The first ionization energy is 7.34 eV for tin, 5.99 eV for aluminum, 6.83 eV for hafnium and 7.73 eV for copper.